revPBE predicts that C2SiTi (space group P-4m2, No. 115) (-3% biaxial strain in the (110) plane, other dimensions held) has a calculated electronic band gap of 0.21 eV.

PBE0 predicts that LuNbO4 (space group I41/amd, No. 141) has a calculated electronic band gap of 6.36 eV.

HSE06 predicts that antifluorite Li2S (space group Fm-3m, No. 225) (+4.5% shear strain between [110] and [001]) has a calculated electronic band gap of 4.26 eV.

PBEsol predicts that cubic perovskite CoO3Sr (space group Pm-3m, No. 221) (spins ferromagnetic) has a calculated electronic band gap of 0.00 eV.

r2SCAN predicts that Ca2TlIn3 (space group P3m1) has a calculated electronic band gap of 0.00 eV.

PBEsol gives AlB3N4 (space group P3m1, No. 156) a calculated electronic band gap of 3.38 eV.

HSE06 gives AgCs2Rb3Sb2 (space group R-3m, No. 166) a calculated electronic band gap of 1.52 eV.

PBEsol predicts that AgIrMoW (space group Pmm2, No. 25) has a calculated electronic band gap of 0.00 eV.

LDA predicts that pyrite-type PtP2 (space group Pa-3) has a calculated electronic band gap of 1.20 eV.

PBE0@PBE gives rosiaite-type O6Sb2Sr a calculated electronic band gap of 5.46 eV. As measured, it has a band gap of 5.0 eV (powder, optical).

HSE06 predicts that O24Pr4Rh7Sc5 (space group P21, No. 4) (remark: 4f levels left out) has a calculated electronic band gap of 2.67 eV.

r2SCAN gives As2Ca2Cr (space group Ibam, No. 72) a calculated electronic band gap of 0.11 eV.